r2SCAN meta-GGA gives Rb2SnO2 (space group No. 2) a cell volume per atom of 24.6 A^3/atom. When Rb2SnO2 (P212121) is measured, the volume is 24.10 Å³/atom (diffraction).
r2SCAN meta-GGA gives ZrPt9Sn2 (space group No. 123) a modulus of rigidity (G) of 73.6 GPa, a Young modulus of 199 GPa, a transverse contraction ratio of 0.35, a density of 17.7 g/cm^3, a K of 225 GPa and an AU of 0.29.
r2SCAN+rVV10 predicts that La8GeSb5 (space group I-4) has a La 5d PDOS at EF (states/eV/La atom) of 1.53, a La 4f PDOS at EF (states/eV/La atom) of 0.14, a Ge 4s PDOS at EF (states/eV/Ge atom) of 0.010, a Ge 4p PDOS at EF (states/eV/Ge atom) of 0.24, a Sb 5s PDOS at EF (states/eV/Sb atom) of 0.010 and a Sb 5p PDOS at EF (states/eV/Sb atom) of 0.15.
r2SCAN meta-GGA gives Ag2Au3Zn2 (space group No. 71) a plasma frequency ωp of 7.14 eV, an RMS Fermi velocity of 11.0 ×10⁵ m/s, a product of resistivity and mean free path of 11.2 ×10⁻¹⁶ Ω m², a lowest free-carrier plasma energy of 6.21 eV, a largest principal value of ωp of 7.80 eV and a resistivity–mean free path product along the best axis of 9.54 ×10⁻¹⁶ Ω m².
r2SCAN meta-GGA gives PdGeF6 (space group R-3) a nearest-neighbour Ge–F distance of 1.80 Å and a nearest-neighbour Pd–F distance of 2.18 Å.
HSE06 hybrid DFT predicts that the silicon 2p3/2 core state in X2-Y2SiO5 (space group No. 15) has a binding energy relative to the valence band maximum of 98.10 eV.
r2SCAN meta-GGA predicts that BaAg6Al4 (space group No. 187) has a nearest-neighbour Ag–Al distance of 2.63 Å and a nearest-neighbour Ba–Ag distance of 3.48 Å.
r2SCAN meta-GGA predicts that Au5GeBi (space group No. 123) has a 5d orbital population per Au atom (occupied states) of 9.7, an EF-referenced center of mass of the occupied Au 5d partial DOS of -4.48 eV, a 4s orbital population per Ge atom (occupied states) of 1.8, an EF-referenced center of mass of the occupied Ge 4s partial DOS of -7.96 eV, a 4p orbital population per Ge atom (occupied states) of 2.8 and an EF-referenced center of mass of the occupied Ge 4p partial DOS of -4.17 eV.
MS0 gives CaK2Se2 (space group No. 164) a cell volume per atom of 32.0 A^3/atom.
r2SCAN meta-GGA gives TiFe2Rh (space group No. 216) a nearest-neighbour Fe–Fe distance of 2.58 Å, a nearest-neighbour Ti–Fe distance of 2.58 Å and a nearest-neighbour Ti–Rh distance of 2.58 Å.
r2SCAN meta-GGA predicts that a (10-14)-oriented Ba3SrNb2O9 surface (space group No. 176) has a valence band maximum below the vacuum level of 5.00 eV.
r2SCAN meta-GGA gives Sr3Ga3Ge2TaO14 (space group No. 150) a Kurtz–Perry effective second-harmonic generation coefficient dKP of 0.73 pm/V, a maximum SHG coefficient d for parallel pump and harmonic polarizations of 1.05 pm/V and a Miller coefficient of 0.054 pm/V.
r2SCAN meta-GGA predicts that antimony-121 Mössbauer spectra of NiAs-type CoSb has an antimony isomer shift referenced to InSb of 1.17 mm/s, a Sb Mössbauer quadrupole coupling constant e²qQ of -4.78 mm/s, an EFG tensor eigenvalue Vzz for Sb of 10.9 ×10²¹ V/m² and an asymmetry parameter of the electric field gradient at Sb of 0.01.
HSE06 hybrid DFT gives TiMoPtAl (space group No. 47) a calculated energy band gap of 0.00 eV.
HSE06 hybrid DFT gives Au3N (space group No. 221) a lowest ω_opt(Γ) (< 0 if imaginary) of 33.06 cm^-1.
r2SCAN meta-GGA gives ZnO (space group No. 71) a density of 6.02 g/cm^3, a decomposition energy ΔEd (compound minus competing phases) of 86 meV per atom and a cohesive energy Ec of 3.68 eV per atom. Experimentally, ZnO (P63mc) has a cohesive energy of 174 kcal/mol, or 3.77 eV per atom (four-coordinate structure). Experimentally, ZnO (zincite, P63mc) has a density of 5.68 g/cm³ (specific gravity).
r2SCAN meta-GGA predicts that Ca2GaGe2 (space group No. 127) has a C_abs/V of a small sphere in water (400–700 nm) of 15 μm²/μm³ and a C_abs/V of a small sphere in water (700–1350 nm) of 6.9 μm²/μm³.
PET-OMat-S (machine-learned potential) predicts that a (110)-oriented ordered PbSn2S1.5Se1.5 surface (space group No. 10) (film 7.2 angstroms in thickness) has a surface energy σ of 0.24 J m⁻².
rev-vdW-DF2 predicts that NbSI2 (space group C2) has an electron effective mass m* of 0.51 m0.
BLYP gives MoN2 (space group No. 227) a formation energy per atom of -0.28 eV per atom.
r2SCAN+D3(BJ) gives ZnIn2TiO6 (space group No. 146) an εs of 19.4.
r2SCAN meta-GGA gives Li3AsSe4 (space group No. 31) an electron effective mass along the c axis of 0.64 m0, a me*[100] of 0.71 m0 and a me* along b of 5.8 m0.
r2SCAN with HSE06 band edges gives the point defect La_Ca in Ba2CaWO6 (space group No. 87) (Δμ at the growth limit of lowest defect ΔHf) (remark: further charges may be stable) a ΔHf (EF = E_VBM + Eg/2) of -1.21 eV.
r2SCAN+U predicts that Ca2BiCrO6 (space group Cmc21) has an EFG tensor eigenvalue Vzz for Ca of -2.82 ×10²¹ V/m², an asymmetry parameter of the electric field gradient at Ca of 0.94, an absolute value of the nuclear quadrupole coupling constant of calcium of 2.78 MHz, a highest zero-field quadrupole resonance frequency of the Ca nuclei of 0.539 MHz, an EFG tensor eigenvalue Vzz for Bi of -30.9 ×10²¹ V/m² and an asymmetry parameter of the electric field gradient at Bi of 0.22.
DD-RSH-CAM predicts that the point defect V_P in MgSiP2 (space group No. 33) (on the 4a site, fractional coordinates 0.1, 0.15, 0.4) (remark: further charges may be stable) has a transition level ε(+3/+2) measured from the VBM of 0.55 eV, a transition level ε(+3/+2) measured down from the CBM of 2.17 eV, a transition level ε(+2/+1) measured from the VBM of 0.66 eV, a transition level ε(+2/+1) measured down from the CBM of 2.07 eV, a transition level ε(+1/0) measured from the VBM of 1.26 eV and a transition level ε(+1/0) measured down from the CBM of 1.47 eV.
DFT (PBEsol) predicts that ordered Mg0.375Hg0.625S (space group No. 160) (under 2 GPa) has a calculated energy band gap of 0.33 eV.
HSE06 hybrid DFT gives Mo15S19 (space group No. 176) a calculated energy band gap of 0.00 eV.
HSE06 hybrid DFT predicts that ordered RhBiSe0.75S0.25 (space group No. 146) has a density of 10.27 g/cm^3, a nearest-neighbor distance averaged over all atoms of 2.558 Å, a length of lattice vector a of 8.827 Å, a unit-cell parameter c of 10.90 Å, an average distance from Se to its 4 nearest neighbors of 2.579 Å and an average distance from S to its 4 nearest neighbors of 2.528 Å.
r2SCAN meta-GGA gives Mn2RhCu (space group No. 25) a m(Rh) of -0.11 μ_B and a m(Cu) of 0.06 μ_B.
r2SCAN+rVV10 gives single-layer tungsten diselenide in contact with platinum (111) a work of adhesion W_adh for rigid separation of 0.931 J m⁻², an equilibrium interlayer distance deq of 2.628 Å, a work function Φ of the contact of 5.859 eV and a vacuum level shift on adding the 2D layer of -1.197 eV.
r2SCAN with HSE06 band edges predicts that the point defect Ba_Cu in BaCu2GeS4 (space group No. 152) (Δμ at the growth limit of lowest defect ΔHf) (remark: further charges may be stable) has a ΔHf (EF = E_VBM + Eg/2) of 2.61 eV.
r2SCAN+U predicts that Y2Mo2O7 (space group No. 88) has a mean on-site interatomic force constant (IFC) for Y of 180 N/m, a mean on-site interatomic force constant (IFC) for Mo of 420 N/m and a mean on-site interatomic force constant (IFC) for O of 196 N/m.